Simulation summary

At the r²SCAN+U+rVV10 level, CoSb2O3Cl2 (P-1) shows a formation enthalpy of -1.35 eV atom⁻¹.
According to r2SCAN meta-GGA, Ba3Sr2Ca (Cmmm) has a formation enthalpy of 0.03 eV atom⁻¹.
At the r²SCAN+rVV10 level, MnY2Te4 (No. 227) shows a formation enthalpy of -1.34 eV atom⁻¹.
At the r2SCAN meta-GGA level, Ir3In3Ge4 (Im-3m) shows a formation enthalpy of -0.33 eV atom⁻¹.
At the r2SCAN meta-GGA level, PtNi6Ca3B2 (No. 166) shows a formation enthalpy of -0.48 eV atom⁻¹.
According to r2SCAN meta-GGA, Cu6YO8Cl (No. 225) has a formation enthalpy of -1.28 eV atom⁻¹.
At the r²SCAN+U level, Fe2Li3O6 (No. 12) shows a formation enthalpy of -1.63 eV atom⁻¹.
According to MACE-MPA-0 (machine-learned potential), ScLuO2 (No. 166) has a formation enthalpy of -3.07 eV atom⁻¹.
According to r2SCAN meta-GGA, Au3Sm10As8O10 (No. 87) has a formation enthalpy of -2.45 eV atom⁻¹.
According to r2SCAN meta-GGA, AuPdRhHf (No. 47) has a formation enthalpy of -0.79 eV atom⁻¹.
At the r²SCAN+rVV10 level, C10H8Br2Cl2CuN2 (No. 14) shows a formation enthalpy of -0.10 eV atom⁻¹.
At the PET-OMat-S (machine-learned potential) level, Pt2Si (Fm-3m) shows a formation enthalpy of -0.71 eV atom⁻¹. Experiment gives Pt2Si (I4/mmm) a formation enthalpy of -190 kJ/mol (298.15 K, calorimetry).